Laboratory data

- H2C6Br2ClF (P21/c, 48 atoms per cell, 173 K, diffraction): unit cell volume (experimental) 757.7 Å³, or 15.79 Å³ per atom
- Be3N2 (α, Mn2O3 type, Ia-3, 80 atoms per cell): unit cell volume (experimental) 539.4 Å³, or 6.74 Å³ per atom
- Tb2SnS5 (Pbam, Z = 2, single crystal, 293 K, single-crystal X-ray diffraction): unit cell volume (experimental) 330.3 Å³, or 20.64 Å³ per atom
- ThGa (Pnma, Z = 8, diffraction): unit cell volume (experimental) 409.2 Å³, or 25.58 Å³ per atom
- HfAlNi2 (Fm-3m, 16 atoms per cell): unit cell volume (experimental) 224.8 Å³, or 14.05 Å³ per atom
- MgGa2O4 (spinel, Fd-3m, Z = 8, single crystal): unit cell volume (experimental) 567.9 Å³, or 10.14 Å³ per atom
- CuC6O2N4H4 (P212121, 68 atoms per cell, 294 K, diffraction): unit cell volume (experimental) 770.6 Å³, or 11.33 Å³ per atom
- Cs2AgNdCl6 (elpasolite (cubic K2NaAlF6 type), Fm-3m, Z = 4, powder X-ray diffraction): unit cell volume (experimental) 1278 Å³, or 31.95 Å³ per atom
- C8H6CdClN3O3S (P21, Z = 2, 100 K, diffraction): unit cell volume (experimental) 531 Å³, or 11.54 Å³ per atom
- LaFePO (P4/nmm, Z = 2): unit cell volume (experimental) 133.5 Å³, or 16.68 Å³ per atom
- TbSi2Ni2 (I4/mmm, 10 atoms per cell, diffraction): unit cell volume (experimental) 149 Å³, or 14.90 Å³ per atom
- ErInPt (P-62m, 9 atoms per cell, diffraction): unit cell volume (experimental) 188 Å³, or 20.89 Å³ per atom